Simulation summary

RaMn₂Bi₂ (I4/mmm) by r²SCAN+rVV10 → maximum atomic magnetic moment μ_max 4.27 μB, magnetic polarization J 0.00 T, E(lowest non-FM order) − E(FM) -263 meV per magnetic atom
gamma-cesium lead triiodide by DFT-HSE06 → computed lowest direct bandgap 3.28 eV
Be₂VO₃F₃ (C2) by DFT (LDA) → electronic contribution to the dielectric constant 2.81, frequency of the lowest Γ-point optical mode 49 cm^-1, highest zone-centre phonon wavenumber with the longitudinal-optical (LO) correction 1108 cm^-1
Al₄As₃P (P4̄3m), Sn incorporated on the Al sublattice, 1 in every 16 substituted by SevenNet-0+D3(BJ) (machine-learned potential) → energy of substitution 0.89 eV
CaCd2P2 (C2/m) by DFT-PBEsol → polycrystalline shear modulus in the Voigt-Reuss-Hill approximation 37.69 GPa, E_Hill 94.44 GPa, νH 0.253, polycrystalline longitudinal sound velocity 4.774 km/s, shear sound speed (polycrystalline) 2.745 km/s, elastic-constant Debye temperature TD 325.4 K
L12 TiPd₃, +1.6% [001] uniaxial strain, lateral dimensions fixed by DFT (LDA) (remark: doubtful) → mean density of states in a window of roughly ±0.2 eV centred on EF 0.322 states/eV per atom
ZrNbF6 (Fm-3m), +1% biaxial strain in the (111) plane, other dimensions held by PW91 → computed VBM–CBM gap 0.00 eV
NpPt₂Ge₂ (Fmmm) by DFT-r2SCAN → ρ_calc 13.45 g/cm^3, signed distance to the hull of all other phases (positive above) 90 meV/atom, E_coh per atom 5.47 eV/atom, density of states at the Fermi level 0.39 per eV per atom
Rh₂MoO₆ (P4₂/mnm) by DFT-r2SCAN → ρ_calc 6.85 g/cm^3, signed distance to the hull of all other phases (positive above) -13 meV/atom, E_coh per atom 5.16 eV/atom, density of states at the Fermi level 0.27 per eV per atom
rock-salt rubidium bromide (Fm3̄m) by DFT-PBEsol → mh* (harmonic average over directions) 1.337 m₀, polycrystalline shear modulus in the Voigt-Reuss-Hill approximation 6.95 GPa, E_Hill 17.90 GPa, second-order elastic constant C11 33.68 GPa, second-order elastic constant C12 4.15 GPa [expt.: shear modulus 6.46 GPa (rock salt, single crystal, 300 K, Hill average of measured single-crystal constants, ultrasonic pulse), Young's modulus 16.71 GPa (NaCl structure, polycrystal, 298 K, Voigt-Reuss-Hill average of single-crystal constants, from single-crystal elastic constants), C11 31.4 GPa (NaCl type, single crystal, 298 K), C12 4.74 GPa (NaCl structure, single crystal, 4.2 K, adiabatic)]
GaPO₄ (gallium orthophosphate) (I4̄) by r²SCAN0 → computed VBM–CBM gap 8.12 eV [expt.: GaPO4 (P3121): band gap 7.1 eV]
LiBeN (Pbcm) by rev-vdW-DF2 → V/N 7.2 Å³/atom [expt.: LiBeN (P21/c): volume 8.58 Å³/atom (diffraction)]
TiTaCo₆ (P6̄m2) by SevenNet-l3i5 (machine-learned potential) → lowest Γ-point phonon frequency excluding acoustic modes (imaginary reported as negative) 71.54 cm^-1
PbCl₂ (lead(II) chloride) (P3̄m1) by rev-vdW-DF2 → computed smallest valence-to-conduction band gap at the same k-point 2.907 eV [expt.: PbCl2 (orthorhombic, Pnma): band gap 4.86 eV (5 K, from n=1 and n=2 excitons, assumed hydrogenic, exciton series)]
B11 ZrAg, 6 GPa by DFT-r2SCAN → V/N 19.1 Å³/atom [expt.: ZrAg (P4/nmm) at ambient pressure: volume 19.85 Å³/atom (diffraction)]
GeBi2I2 (R-3m), sheet, 1 layer by PBE+D3(BJ) → energy of cleavage 0.26 J/m²